Calculated properties

Formula & Symmetry & Theory & Remark & Pugh's ductility index (B/G) & Longitudinal wave speed c_L [km/s] & S-wave velocity V_S [km/s] & Mean sound velocity v_m [km/s] & Debye temperature (Θ_D) [K] & Theoretical minimum κ_L [W/mK] & lab value \\
\hline
lanthanum ruthenium boride LaRu2B6 & No. 71 & r²SCAN & metallic, and in good metals electrons carry most of the heat & 1.74 & 7.69 & 4.39 & 4.88 & 667 & 1.9 & - \\
AuAlTe2 & P42/m & r2SCAN+rVV10 & - & 2.18 & 1.99 & 1.06 & 1.18 & 110 & 0.22 & - \\
AgInTiS3 & Cmcm & r²SCAN & - & 2.22 & 4.43 & 2.35 & 2.63 & 281 & 0.66 & - \\
C4H10Hg2O6P2 & No. 14 & r2SCAN+rVV10 & - & 4.32 & 3.29 & 1.38 & 1.56 & 214 & 0.71 & - \\
Zr2Se2S & No. 12 & r²SCAN & metallic, and in good metals electrons carry most of the heat & 1.76 & 4.95 & 2.81 & 3.12 & 331 & 0.74 & - \\
calcium nickel copper arsenide Ca2NiCuAs2 & No. 187 & r²SCAN & metallic, and in good metals electrons carry most of the heat & 1.76 & 5.19 & 2.96 & 3.28 & 363 & 0.85 & - \\
intermetallic TiCo2Zn & No. 225 & r²SCAN & metallic, and in good metals electrons carry most of the heat & 1.70 & 5.78 & 3.32 & 3.69 & 477 & 1.3 & - \\
Sc4In2O9 & P-3c1 & r²SCAN & - & 2.34 & 7.57 & 3.95 & 4.42 & 574 & 1.6 & - \\
Ruddlesden–Popper Na2La2Ti3O10 & - & r²SCAN & - & 2.00 & 6.75 & 3.70 & 4.12 & 530 & 1.5 & - \\
barium magnesium antimonide Ba3Mg2Sb4 & No. 12 & r2SCAN+rVV10 & metallic, and in good metals electrons carry most of the heat & 1.66 & 3.62 & 2.09 & 2.32 & 211 & 0.41 & - \\
Na2S2O8 & No. 2 & r²SCAN & - & 1.93 & 4.81 & 2.66 & 2.97 & 378 & 1.0 & - \\
BaCaSnSb2 & Cmc21 & r2SCAN+rVV10 & - & 2.09 & 3.22 & 1.74 & 1.95 & 177 & 0.35 & - \\
C16H12Cl2HgN4O2 & No. 2 & r2SCAN+rVV10 & - & 2.63 & 2.97 & 1.49 & 1.67 & 226 & 0.68 & - \\
niobium gold carbide Nb3AuC2 & No. 194 & r²SCAN & metallic, and in good metals electrons carry most of the heat & 2.41 & 5.92 & 3.06 & 3.42 & 425 & 1.2 & - \\
Co3Fe(PO4)4 & Pm & r2SCAN+U & - & 1.14 & 6.00 & 3.82 & 4.20 & 558 & 1.5 & - \\
intermetallic SrAgAu & No. 187 & r²SCAN & metallic, and in good metals electrons carry most of the heat & 2.76 & 2.99 & 1.48 & 1.66 & 167 & 0.38 & - \\
CsSCN & No. 62 & r2SCAN+rVV10 & - & 2.76 & 2.80 & 1.39 & 1.56 & 157 & 0.36 & Debye temperature = 132 K (from elastic constants, from room-temperature ultrasonic elastic constants) \\
intermetallic BaMg2IrAl & No. 123 & r²SCAN & - & 1.87 & 4.41 & 2.47 & 2.75 & 279 & 0.60 & - \\
cerium cobalt boride CeCo4B4 & No. 137 & r²SCAN & metallic, and in good metals electrons carry most of the heat & 2.18 & 6.90 & 3.68 & 4.11 & 570 & 1.7 & - \\
Mg4RuIrSn2 & P-6m2 & r²SCAN & metallic, and in good metals electrons carry most of the heat & 2.36 & 4.73 & 2.46 & 2.75 & 306 & 0.75 & - \\
LiCe2HO3 & No. 71 & r²SCAN & - & 1.73 & 5.88 & 3.36 & 3.73 & 486 & 1.3 & - \\
lanthanum iron boride La2Fe5B4 & No. 69 & r²SCAN & metallic, and in good metals electrons carry most of the heat & 1.76 & 5.93 & 3.37 & 3.75 & 476 & 1.3 & - \\
Ni7SbP2 & No. 139 & r²SCAN & metallic, and in good metals electrons carry most of the heat & 3.11 & 5.83 & 2.76 & 3.11 & 404 & 1.2 & - \\
SrMnSbF & No. 129 & r²SCAN & - & 1.73 & 4.07 & 2.33 & 2.58 & 274 & 0.62 & - \\
C4H12Cu3Mo2N2O10 & P-1 & r2SCAN+U+rVV10 & - & 2.09 & 4.96 & 2.68 & 3.00 & 431 & 1.3 & - \\
rubidium copper selenide RbCu4Se3 & No. 123 & r²SCAN & metallic, and in good metals electrons carry most of the heat & 2.61 & 3.37 & 1.70 & 1.90 & 208 & 0.51 & - \\
Ag(BF4)F & No. 85 & r²SCAN & - & 2.73 & 3.65 & 1.81 & 2.03 & 260 & 0.75 & - \\
La6FeSn2S14 & P3 & r²SCAN & - & 2.55 & 4.37 & 2.22 & 2.49 & 255 & 0.58 & - \\
lanthanum gold sulfide LaAuS2 & No. 11 & r2SCAN+rVV10 & - & 2.45 & 3.12 & 1.60 & 1.80 & 177 & 0.39 & - \\
CaIn6Sn & P4/mmm & r²SCAN & metallic, and in good metals electrons carry most of the heat & 4.60 & 2.83 & 1.16 & 1.32 & 131 & 0.32 & - \\
MnRh4Ga3 & R-3m & r²SCAN & metallic, and in good metals electrons carry most of the heat & 2.18 & 5.66 & 3.02 & 3.37 & 421 & 1.1 & - \\
rock-salt LiH & - & r²SCAN & - & 0.82 & 10.8 & 7.35 & 8.02 & 1192 & 3.5 & longitudinal speed of sound = 10.15 km/s (polycrystal, 298 K, 7Li isotope, Voigt average of single-crystal constants, ultrasound), transverse speed of sound = 6.75 km/s (polycrystal, 298 K, 7Li isotope, ultrasound), Debye temperature = 953 K (0 to 300 K, calorimetric, 7Li isotope, average over 0-300 K) \\